Calculated properties

According to HSE06, hexagonal Hf6P2As (P-62m) has a calculated band-gap energy of 0.00 eV.
At the r²SCAN+rVV10 level, triclinic C12H12ClNO3 (P-1) shows a CBM effective mass of 3.40 m₀.
According to r2SCAN, tetragonal Mn3CoFe6Ni6 (I4mm) (+3% axial strain along [001] at fixed cross-section) has a calculated band-gap energy of 0.00 eV.
At the r²SCAN+rVV10 level, monoclinic Th6Si2PTe3 (C2/m) shows a σ_abs/V for a small spherical nanoparticle in water at λ = 400–700 nm of 13 μm²/μm³ and a σ_abs/V for a small spherical nanoparticle in water at λ = 700–1350 nm of 12 μm²/μm³.
At the HSE06 level, tetragonal LaZn3Si (P4mm) shows a density of states within about 0.2 eV of the Fermi energy of 0.245 states/eV per atom.
According to HSE06, hexagonal CaZnPH(11-20) surface (P63mc) (6.0-Å-thick slab) has a CBM depth below vacuum of 2.83 eV.
At the HSE06 level, rhombohedral Sr3Y(BO3)3 (R-3) shows a magnetization M of 0.00 μB per atom.
At the HSE06 level, tetragonal Sb3O4Br (P4/mmm) shows a calculated minimum direct band gap of 2.311 eV and an optical transition energy (median) of 6.622 eV.
According to r2SCAN, tetragonal ScTi2Co3 (P4/mmm) has an a of 2.941 Å, a lattice constant c of 9.445 Å, a theoretical density of 6.454 g/cm^3, an average distance from each atom to its closest neighbor of 2.540 Å and a Sc–neighbour distance averaged over the 14 closest atoms of 2.898 Å.
At the HSE06 level, tetragonal KIn2I3 (I4/mmm) shows a calculated band-gap energy of 2.07 eV.
According to HSE06, a Se-on-P substitution (Se_P) in tetragonal AlP (P42/mnm) (1/32 substitution) (remark: doubtful) has an energy of substitution of 0.81 eV.
At the r²SCAN+rVV10 with HSE06 band edges level, a N-on-S substitution (N_S) in 2H-WS2 shows an ε(0/−) − Ev of 0.16 eV and an Ec − ε(0/−) of 1.42 eV.
According to r²SCAN shifted to the HSE06 gap, Zn2B2O5 (P-1) has an index of refraction at 589 nm along a principal axis tilted 33° from a of 1.71, an index of refraction at 589 nm along a principal axis tilted 45° from b of 1.77 and an index of refraction at 589 nm for light polarized 51° from the c-axis of 1.79.
According to r2SCAN, tetragonal LaAgOSe (P4/nmm) (absolute temperature 300 K) has a lattice component of thermal conductivity (κl) of 1.8 W/mK, a κL (isotopically pure) of 1.8 W/mK, a lattice thermal conductivity including grain-boundary scattering (100 nm grains) of 1.6 W/mK, a lattice contribution to the thermal diffusivity of 0.93 mm²/s, a CV of 1.91 MJ/(m³ K) and a mode-heat-capacity-weighted average anharmonic linewidth as a percentage of frequency of 7.0.
According to r²SCAN+rVV10, δ-GaSe (P63mc) (absolute temperature 600 K) has a median heat-carrier MFP of 58 nm, a median group velocity of heat-carrying phonons of 2.1 km s⁻¹ and a median τph (heat carriers) of 22 ps.
At the r²SCAN-L level, rhombohedral Cd3ZnSeTe3 (R3m) (ε_biax = -0.75% in the (10-10) plane) shows a calculated minimum direct band gap of 0.775 eV.
At the HSE06 level, orthorhombic CuHSe (Ama2) shows a calculated minimum direct band gap of 1.633 eV and an optical transition energy (median) of 5.493 eV.
According to r2SCAN, the (111) surface of DyPd2Sn (Fm-3m) (ending in half a plane of Sn over Pd) has a mean in-plane tensile surface stress of 1.1 N/m.
At the r2SCAN level, cementite (Fe3C) (Pnma) shows an atomic volume of 9.6 Å3/atom. When Fe3C (Pnma) is measured, the volume is 9.67 Å³/atom (140 K, diffraction).
At the r²SCAN+rVV10 level, Im-3m Cs(110) on Pnma Ru2Si(010) shows a work of separation (WoS) of 1.08 J/m², a smallest cross-interface atomic separation of 3.04 Å and a ΔΦ (film relative to the substrate) of -2.76 eV.
According to r2SCAN, tetragonal MgPd5Al (P4/mmm) has an imaginary part of the interband dielectric function at 3 eV of 11 and an imaginary part of the interband dielectric function at 5 eV of 4.6.
At the r2SCAN level, orthorhombic YPtGe (Imm2) shows a magnetization M of 0.00 μB per atom.
At the r²SCAN+rVV10 level, BaAgSn2S4 (Cmcm) shows an imaginary part of the interband dielectric function at 3 eV of 10 and an imaginary part of the interband dielectric function at 5 eV of 8.8.
According to r²SCAN with HSE06 band edges, a Pd interstitial (Pd_i) in tetragonal ZrO2 (P42/nmc) (remark: further charges may be stable) has an ε(4+/2+) − Ev of 2.11 eV, an Ec − ε(4+/2+) of 3.60 eV, an ε(2+/+) − Ev of 2.98 eV, an Ec − ε(2+/+) of 2.72 eV, an ε(+/0) − Ev of 3.22 eV and an Ec − ε(+/0) of 2.48 eV.